{"compound": "Hf3AlN", "space_group": "Cmcm", "method": "PET-OMAD, quasi-harmonic to first order, at constant pressure, on a structure that the potential relaxed and DFT didn't", "heat capacity at constant pressure at 300 K by a learned potential [J/(mol K)]": 111.0, "measured": "Hf3AlN (phase not stated): heat capacity 124 J/(mol K) (ceramic, 298 K)"}
{"compound": "orthorhombic La3Ge2Cl", "space_group": "Immm", "method": "r2SCAN, harmonic, at constant volume", "harmonic heat capacity at 298 K by r2SCAN [J/(mol K)]": 145.2}
{"compound": "hexagonal CaPdZn", "space_group": "P-62m", "method": "PET-OMAD, quasi-harmonic to first order, at constant pressure (on a structure that the potential relaxed and DFT didn't)", "heat capacity at constant pressure at 300 K by a learned potential [J/(mol K)]": 74.1}
{"compound": "cubic La3GaO", "space_group": "Pm-3m", "method": "PBEsol, quasi-harmonic to first order, at constant pressure, with the electrons' part, if any", "heat capacity at constant pressure at 300 K by PBEsol [J/(mol K)]": 121.0}
{"compound": "trigonal Li2Ag3H", "space_group": "P-3m1", "method": "PET-OMAD, harmonic (on a structure that the potential relaxed and DFT didn't)", "ratio of the lowest phonon gap's upper edge to its lower (1 if there is no gap) by a learned potential": 1.65, "zero-point energy by a learned potential [meV per atom]": 59.7, "vibrational entropy at 298 K by a learned potential [J/(mol K)]": 163.8, "harmonic heat capacity at 298 K by a learned potential [J/(mol K)]": 118.8}
{"compound": "hexagonal Ca3AuHg3Sn2", "space_group": "P-62m", "method": "PET-OMAD, quasi-harmonic to first order, at constant pressure, on a structure that the potential relaxed and DFT didn't", "heat capacity at constant pressure at 300 K by a learned potential [J/(mol K)]": 223.2}
{"compound": "NiGaSi", "space_group": "F-43m", "method": "a learned potential, harmonic, at constant volume, on a structure that the potential relaxed and DFT didn't", "harmonic heat capacity at 298 K by a learned potential [J/(mol K)]": 67.8}
{"compound": "tetragonal BaAuPb3", "space_group": "I4mm", "system": "element: Ba", "method": "a learned potential, harmonic, at constant volume, on a structure that the potential relaxed and DFT didn't", "harmonic heat capacity at 298 K by a learned potential [J/(mol K)]": 123.5}
{"compound": "chalcopyrite GaAlN2", "method": "PET-OMAD-S (machine-learned potential)", "lowest optical phonon at the zone centre (negative if imaginary) [cm⁻¹]": 207.0, "mean linear thermal expansion coefficient at 300 K [10⁻⁶/K]": 3.518, "mean Grüneisen parameter at 300 K": 0.782, "heat capacity at constant pressure at 300 K [J/(mol K)]": 66.88, "entropy at 298.15 K [J/(mol K)]": 55.24}
{"compound": "orthorhombic PtGeSe", "space_group": "Pca2_1", "system": "element: Ge", "method": "PBEsol, harmonic", "ratio of the lowest phonon gap's upper edge to its lower (1 if there is no gap) by PBEsol": 1.08, "zero-point energy by PBEsol [meV per atom]": 32.9, "vibrational entropy at 298 K by PBEsol [J/(mol K)]": 94.8, "mean frequency of Ge's vibrations by PBEsol [cm⁻¹]": 203, "mean force constant of Ge by PBEsol [N/m]": 191, "root-mean-square displacement of Ge along one axis at 0 K by PBEsol [Å]": 0.0366}
{"compound": "tetragonal Cd2ZnSe3", "space_group": "I-4m2", "method": "PET-OMAD-S (machine-learned potential)", "lowest optical phonon at the zone centre (negative if imaginary) [cm⁻¹]": 41.49, "mean linear thermal expansion coefficient at 300 K [10⁻⁶/K]": 6.026, "mean Grüneisen parameter at 300 K": 0.645, "heat capacity at constant pressure at 300 K [J/(mol K)]": 144.24, "entropy at 298.15 K [J/(mol K)]": 245.64}
{"compound": "tetragonal BeSi2As2", "space_group": "I4_1/amd", "method": "PBEsol, quasi-harmonic to first order, at constant pressure", "heat capacity at constant pressure at 300 K by PBEsol [J/(mol K)]": 102.0}
{"compound": "rutile germanium(IV) oxide (GeO2)", "space_group": "P4_2/mnm", "method": "PET-OMAD-S (machine-learned potential)", "lowest optical phonon at the zone centre (negative if imaginary) [cm⁻¹]": 125.3, "mean linear thermal expansion coefficient at 300 K [10⁻⁶/K]": 5.369, "thermal expansion coefficient across the c axis at 300 K [10⁻⁶/K]": 6.975, "thermal expansion coefficient along the c axis at 300 K [10⁻⁶/K]": 2.156, "mean Grüneisen parameter at 300 K": 1.162, "heat capacity at constant pressure at 300 K [J/(mol K)]": 52.50, "measured": "linear thermal expansion coefficient 4.51 10⁻⁶/K (tetragonal, 300 K, directional average), linear thermal expansion coefficient 6.1 10⁻⁶/K (rutile, in the basal plane, 298 K), linear thermal expansion coefficient 1.61 10⁻⁶/K (tetragonal, along c, 300 K), Grüneisen parameter 1.166 (rutile, 293 K, thermal, from Hill average bulk modulus, ultrasonic pulse), heat capacity 50.166 J/(mol K) (tetragonal, 298 K)"}
{"compound": "tetragonal Tl2PbSb", "space_group": "P4/nmm", "method": "PET-OMAD, quasi-harmonic to first order, at constant pressure (on a structure that the potential relaxed and DFT didn't)", "heat capacity at constant pressure at 300 K by a learned potential [J/(mol K)]": 105.2}
{"compound": "B2 ruthenium monoaluminide (RuAl)", "space_group": "Pm-3m", "method": "DFT-PBEsol", "mean linear thermal expansion coefficient at 300 K [10⁻⁶/K]": 7.913, "mean Grüneisen parameter at 300 K": 1.838, "heat capacity at constant pressure at 300 K [J/(mol K)]": 45.88, "entropy at 298.15 K [J/(mol K)]": 50.56}
{"compound": "alpha-Ga2O3", "space_group": "R-3c", "system": "at 6 GPa", "method": "DFT-PBEsol", "lowest optical phonon at the zone centre (negative if imaginary) [cm⁻¹]": 159.1, "mean linear thermal expansion coefficient at 300 K [10⁻⁶/K]": 5.887, "mean Grüneisen parameter at 300 K": 1.332, "heat capacity at constant pressure at 300 K [J/(mol K)]": 92.90, "entropy at 298.15 K [J/(mol K)]": 80.90, "measured": "Ga2O3 (C2/m) at ambient pressure: heat capacity 91.8 J/(mol K) (298 K), standard entropy 85 J/(mol K) (298.15 K, evaluated compilation); Ga2O3 (α (corundum), R-3c) at ambient pressure: linear thermal expansion coefficient 11 10⁻⁶/K (powder, along c)"}
{"compound": "ZnCdSe2", "space_group": "P-4m2", "method": "PET-OMAD-S (machine-learned potential)", "mean linear thermal expansion coefficient at 300 K [10⁻⁶/K]": 6.772, "mean Grüneisen parameter at 300 K": 0.722, "heat capacity at constant pressure at 300 K [J/(mol K)]": 95.96, "entropy at 298.15 K [J/(mol K)]": 158.32}
{"compound": "Eu2CuO4", "space_group": "I4/mmm", "method": "PBEsol, harmonic, at constant volume", "harmonic heat capacity at 298 K by PBEsol [J/(mol K)]": 148.4}
{"compound": "rhombohedral CoHfF6", "space_group": "R-3", "method": "harmonic phonons (r2SCAN+U, with PBEsol+U's Born charges)", "ratio of the lowest phonon gap's upper edge to its lower (1 if there is no gap) by r2SCAN+U": 1.38, "zero-point energy by r2SCAN+U [meV per atom]": 49.5, "vibrational entropy at 298 K by r2SCAN+U [J/(mol K)]": 212.0, "harmonic heat capacity at 298 K by r2SCAN+U [J/(mol K)]": 168.8}
{"compound": "cubic AuAgIn", "space_group": "F-43m", "method": "DFT-PBEsol", "lowest optical phonon at the zone centre (negative if imaginary) [cm⁻¹]": 110.6, "mean linear thermal expansion coefficient at 300 K [10⁻⁶/K]": 12.86, "mean Grüneisen parameter at 300 K": 1.799, "heat capacity at constant pressure at 300 K [J/(mol K)]": 75.60, "entropy at 298.15 K [J/(mol K)]": 146.34}
{"compound": "tetragonal GaAlP2", "space_group": "I-42d", "method": "PET-OMAD-S (machine-learned potential)", "lowest optical phonon at the zone centre (negative if imaginary) [cm⁻¹]": 105.8, "mean linear thermal expansion coefficient at 300 K [10⁻⁶/K]": 3.273, "mean Grüneisen parameter at 300 K": 0.453, "heat capacity at constant pressure at 300 K [J/(mol K)]": 85.48, "entropy at 298.15 K [J/(mol K)]": 98.00}
{"compound": "AlB2-type niobium diboride (NbB2)", "space_group": "P6/mmm", "method": "DFT-PBEsol", "mean linear thermal expansion coefficient at 300 K [10⁻⁶/K]": 5.610, "mean Grüneisen parameter at 300 K": 1.704, "heat capacity at constant pressure at 300 K [J/(mol K)]": 49.44, "entropy at 298.15 K [J/(mol K)]": 39.12, "measured": "linear thermal expansion coefficient 8 10⁻⁶/K (300 to 1300 K), heat capacity 47.78 J/(mol K), standard entropy 37.7 J/(mol K) (298 K)"}
{"compound": "B2 MgAg", "space_group": "Pm-3m", "method": "DFT-PBE", "mean linear thermal expansion coefficient at 300 K [10⁻⁶/K]": 22.46, "mean Grüneisen parameter at 300 K": 2.011, "heat capacity at constant pressure at 300 K [J/(mol K)]": 49.92, "entropy at 298.15 K [J/(mol K)]": 78.48, "measured": "linear thermal expansion coefficient 21 10⁻⁶/K (293 K), heat capacity 48.8 J/(mol K) (290 to 373 K, mean over 17-100 C)"}
{"compound": "hexagonal Li2O2 (dilithium peroxide)", "space_group": "P-62m", "method": "r2SCAN, harmonic, at constant volume", "harmonic heat capacity at 298 K by r2SCAN [J/(mol K)]": 73.2, "measured": "Li2O2 (P63/mmc): heat capacity 16.88 cal/(mol K) (298 K)"}
{"compound": "CsBaAs", "space_group": "F-43m", "method": "PBEsol, harmonic", "ratio of the lowest phonon gap's upper edge to its lower (1 if there is no gap) by PBEsol": 1.2, "zero-point energy by PBEsol [meV per atom]": 13.7, "vibrational entropy at 298 K by PBEsol [J/(mol K)]": 161.1}
{"compound": "cubic AlIn3P4", "space_group": "P-43m", "method": "DFT-PBEsol", "mean linear thermal expansion coefficient at 300 K [10⁻⁶/K]": 4.089, "mean Grüneisen parameter at 300 K": 0.573, "heat capacity at constant pressure at 300 K [J/(mol K)]": 177.60, "entropy at 298.15 K [J/(mol K)]": 235.68}
{"compound": "rock-salt rubidium iodide (RbI)", "method": "DFT-PBE", "mean linear thermal expansion coefficient at 300 K [10⁻⁶/K]": 45.72, "mean Grüneisen parameter at 300 K": 1.649, "heat capacity at constant pressure at 300 K [J/(mol K)]": 52.96, "entropy at 298.15 K [J/(mol K)]": 121.68, "measured": "linear thermal expansion coefficient 39.7 10⁻⁶/K (NaCl structure, 298 K, X-ray camera), Grüneisen parameter 1.511 (rock salt, single crystal, 298 K), heat capacity 53.2 J/(mol K) (298 K), standard entropy 118.4 J/(mol K) (298 K)"}
{"compound": "MgCuSn", "space_group": "F-43m", "method": "DFT-PBEsol", "lowest optical phonon at the zone centre (negative if imaginary) [cm⁻¹]": 163.1, "mean linear thermal expansion coefficient at 300 K [10⁻⁶/K]": 15.50, "mean Grüneisen parameter at 300 K": 1.647, "heat capacity at constant pressure at 300 K [J/(mol K)]": 73.20, "entropy at 298.15 K [J/(mol K)]": 103.62}
{"compound": "monoclinic OsSb2Te", "space_group": "P2_1/c", "system": "element: Sb", "method": "r2SCAN+rVV10, harmonic, at constant volume", "harmonic heat capacity at 298 K by r2SCAN [J/(mol K)]": 95.2}
{"compound": "orthorhombic Th5Pt2In4", "space_group": "Pbam", "method": "PBEsol, quasi-harmonic to first order, at constant pressure, with the electrons' part, if any", "heat capacity at constant pressure at 300 K by PBEsol [J/(mol K)]": 279}
{"compound": "orthorhombic LaNiO3", "space_group": "Pnma", "system": "j: 0.3, double counting: following, kelvin: 600", "method": "PBEsol+DMFT at 600 K with J = 0.3 eV, paramagnetic", "paramagnet's gap by DMFT [eV]": 0.0, "mass enhancement by DMFT": 1.8, "electronic heat capacity coefficient γ by DMFT, per formula unit [mJ/(mol K²)]": 7.3, "paramagnet's largest lasting local moment along one axis by DMFT [μB]": 0.3, "largest instantaneous local moment along one axis by DMFT [μB]": 1.20, "measured": "LaNiO3 (R-3c): band gap 0 eV (a metal, no gap), Sommerfeld coefficient 11.7 mJ/(mol K²) (on a single crystal)"}
{"compound": "NaCl-type potassium iodide (KI)", "system": "at 2 gigapascals", "method": "PET-OMAD-S (machine-learned potential)", "mean linear thermal expansion coefficient at 300 K [10⁻⁶/K]": 31.38, "mean Grüneisen parameter at 300 K": 1.876, "heat capacity at constant pressure at 300 K [J/(mol K)]": 51.54, "entropy at 298.15 K [J/(mol K)]": 98.98, "measured": "KI (Fm-3m) at ambient pressure: Grüneisen parameter 1.58 (expansion), heat capacity 52.93 J/(mol K) (298 K), standard entropy 106 J/(mol K) (298 K); KI (NaCl structure, Fm-3m) at ambient pressure: linear thermal expansion coefficient 40 10⁻⁶/K (283 K, dilatometer)"}